Q: What does DFT (r2SCAN) give for SrLaO2Br (space group Cmcm, no. 63)?
A: The magnitude of CQ(La) is 85.5 MHz, the highest-frequency La NQR line is 18.3 MHz, the Vzz(O) is 0.96 ×10²¹ V/m², the O quadrupolar asymmetry parameter ηQ is 0.17, the magnitude of CQ(O) is 0.597 MHz and the highest-frequency O NQR line is 0.178 MHz.

Q: What does DFT (r2SCAN) give for Li2Ir (space group P6/mmm, no. 191)?
A: The net magnetization is 0.00 Bohr magnetons per atom.

Task: estimate the r2SCAN+rVV10 result for La6CuTe2 (space group P-62m, no. 189).
Answer: spin polarization of the current -12 %

Task: estimate the DFT (r2SCAN) result for Mg3ZnO4 (space group Cm, no. 8).
Answer: band gap pressure coefficient 26.0 meV/GPa, computed bandgap volume deformation potential αV -3.32 eV, computed logarithmic volume derivative of the minimum direct bandgap -3.32 eV and bulk modulus 128 GPa

Task: estimate the r2SCAN+D3(BJ) result for Mg2TiO4 (space group C2/m, no. 12) (on the lattice of Mg2HfO4) (remark: without LO-TO splitting).
Answer: ω_max(Γ) 663 cm⁻¹
As measured, unstrained Mg2TiO4 (alloy, Fd-3m) has a highest zone-centre phonon of 728 cm⁻¹ (Raman spectroscopy).

Task: estimate the DFT (r2SCAN) result for Ni5Ir3 (space group P4/mmm).
Answer: Ni 3d electron count per atom (filled states) 8.8, EF-referenced center of mass of the occupied Ni 3d partial DOS -2.20 eV, Ir 5d electron count per atom (filled states) 7.9 and EF-referenced center of mass of the occupied Ir 5d partial DOS -3.95 eV

Task: estimate the r2SCAN+rVV10 result for CuSn3O4 (space group Amm2, no. 38).
Answer: lowest zone-center optical phonon frequency (negative if imaginary) 72.49 cm⁻¹

Task: estimate the DFT (r2SCAN) result for Mg5IrPd4 (space group P4/mmm, no. 123).
Answer: Ir 5d electron count per atom (filled states) 8.7, EF-referenced center of mass of the occupied Ir 5d partial DOS -2.04 eV, Pd 4d electron count per atom (filled states) 9.7 and EF-referenced center of mass of the occupied Pd 4d partial DOS -3.22 eV

Task: estimate the r2SCAN+rVV10 with HSE06 band edges result for the MgBe2N2(0001)/B6P(0001) heterojunction.
Answer: VBO (MgBe2N2 relative to B6P) -3.91 eV and CBO (MgBe2N2 relative to B6P) -1.68 eV

Task: estimate the DFT (r2SCAN) result for CaFeTeO6 (space group C2, no. 5).
Answer: density 4.68 g/cm³, decomposition energy (negative if stable) -6 meV per atom and cohesive energy per atom 4.68 eV atom⁻¹

Task: estimate the DFT (r2SCAN) result for Zr3Ni2RhZn3 (space group P-62m, no. 189).
Answer: orbital-resolved DOS at EF for Zr 4d (eV⁻¹ per Zr atom) 1.01, orbital-resolved DOS at EF for Ni 3d (eV⁻¹ per Ni atom) 0.37, orbital-resolved DOS at EF for Rh 4d (eV⁻¹ per Rh atom) 0.43 and orbital-resolved DOS at EF for Zn 3d (eV⁻¹ per Zn atom) 0.013

Q: What does hybrid DFT (HSE06) give for K2SrNb6Cl18 (space group R-3, no. 148)?
A: The computed direct gap Eg^dir is 1.56 eV and the computed electronic band gap Eg with SOC included is 1.55 eV.

Task: estimate the r2SCAN+rVV10 result for K2Hg3Si2S8 (space group C2, no. 5).
Answer: K 3p electron count per atom (filled states) 6.0, occupied K 3p band centre relative to the VBM -13.08 eV, Hg 5d electron count per atom (filled states) 9.9, occupied Hg 5d band centre relative to the VBM -6.65 eV, Si 3p electron count per atom (filled states) 2.2 and S 3p electron count per atom (filled states) 4.8

Task: estimate the DFT (r2SCAN) result for neutral antisite Ru on the Sc sublattice (next to 4 Pt and 4 Ru) in Sc3Ru2Pt (space group P-3m1, no. 164) (36-atom cell).
Answer: DOS near EF (about ±0.4 eV) 0.436 states/eV per atom

Task: estimate the HSE06+D3 result for chrysene (C18H12) (at 0.5 GPa).
Answer: computed direct gap Eg,dir 3.233 eV and direction-averaged hole mass mh (harmonic mean) 1.782 m0
When C18H12 (C2/c) at ambient pressure is measured, the optical gap is 3.3 eV (20 K, transmission EELS).

Q: What does DFT (r2SCAN) give for BaAl4O7 (space group Pnma, no. 62)?
A: The energy above the ground-state hull is 40 meV per atom, the cohesive energy per atom is 6.31 eV atom⁻¹ and the density is 3.66 g/cm³.

Q: What does hybrid DFT (HSE06) give for TiAl2 (space group Cmmm) (-1% biaxial strain in the (100) plane)?
A: The DOS near EF (about ±0.2 eV) is 0.290 states/eV per atom, the energy difference ΔE with respect to the unstrained lattice is 2.432 meV per atom and the half-trace of the in-plane stress tensor (compression negative) is -2.539 GPa.

Q: What does r2SCAN+rVV10 shifted to the HSE06 gap give for Rb2Sc2HfTe6 (space group C2/m, no. 12)?
A: The computed absorption threshold measured from the band-gap energy is 0.66 eV, the direct absorption edge (α = 10 μm⁻¹) is 1.91 eV, the direct absorption coefficient at 589 nm is 15 per μm and the limiting efficiency of a 0.5-micrometre-thick solar cell based on the direct absorption spectrum is 14.8 %.

Q: What does r2SCAN+rVV10 give for AuSO4 (space group P-1, no. 2)?
A: The average QTAIM charge of Au is 1.00 e, the average QTAIM charge of S is 4.00 e and the average QTAIM charge of O is -1.25 e.

Q: What does DFT (r2SCAN) give for Ti2WFe (space group P4/mmm, no. 123)?
A: The Vzz(Ti) is 0.54 ×10²¹ V/m², the Ti quadrupolar asymmetry parameter ηQ is 0.00, the magnitude of CQ(Ti) is 3.21 MHz, the highest-frequency Ti NQR line is 0.687 MHz, the Vzz(W) is 9.95 ×10²¹ V/m² and the W quadrupolar asymmetry parameter ηQ is 0.00.

Task: estimate the r2SCAN+rVV10 result for Li3Ba2CdBi4 (space group P-4m2).
Answer: abs. cross section per particle volume (small sphere in water, 400–700 nm) 11 μm²/μm³ and abs. cross section per particle volume (small sphere in water, 700–1350 nm) 11 μm²/μm³

Task: estimate the PBEsol+DMFT at 600 K with a fixed double counting result for Na4YTi3Se8 (space group R-3m, no. 166) (double counting: fixed, bands: pbesol, kelvin: 600).
Answer: magnetic-ion character at the poorer band edge in DMFT, set to 0 if gapless or if a wide band determines the gap 0.00 %

Q: What does DFT (r2SCAN) give for ZnAl2SiO6 (space group Cmcm)?
A: The computed band gap is 4.55 eV.

Q: What does HSEsol give for a (101) film of LaOBr (about 14 Å thick, with Bi for the outermost La)?
A: The computed band gap is 3.38 eV.

Q: What does DFT (r2SCAN) give for a Ti5Si3 contact to Si(110), with segregated Pt?
A: The γ_int is 0.15 J m⁻².

Task: estimate the r2SCAN+rVV10 result for C16H12ClFO2S (space group P-1, no. 2).
Answer: closest C–H contact distance 1.08 Å, closest C–F contact distance 1.35 Å, closest C–O contact distance 1.36 Å, NN C–C separation 1.38 Å, closest O–S contact distance 1.50 Å and closest C–Cl contact distance 1.74 Å

Q: What does r2SCAN+U+rVV10 give for CrSO4·5H2O (space group P-1, no. 2)?
A: The log-log slope of magnetic moment versus volume is 0.01 and the bulk modulus is 31.8 GPa.

Q: What does DFT (r2SCAN) give for PtCuAl3 (space group P21/m, no. 11)?
A: The ρ × λ (worst axis) is 16.4 ×10⁻¹⁶ Ω m².

Q: What does r2SCAN+rVV10 give for Sr2GaBi4 (space group I4/mmm)?
A: The NN Bi–Bi separation is 3.36 Å and the closest Sr–Ga contact distance is 3.36 Å.

Q: What does DFT (r2SCAN) give for Fe3Ni2Si3 (space group P63/mcm, no. 193)?
A: The net magnetization is 0.00 Bohr magnetons per atom.

Q: What does r2SCAN+rVV10 give for P-4m2 Si3Ge(210) [diamond structure (310)] on Pnma GeS(100)?
A: The work of separation is 0.71 J m⁻², the d_min (film–substrate) is 2.18 Å and the interfacial dipole is 0.45 eV.

Task: estimate the DFT (r2SCAN) result for Sr2ReO3N (space group Cmcm, no. 63).
Answer: μ_0M_s 0.054 T and spin polarisation P(EF) -84 %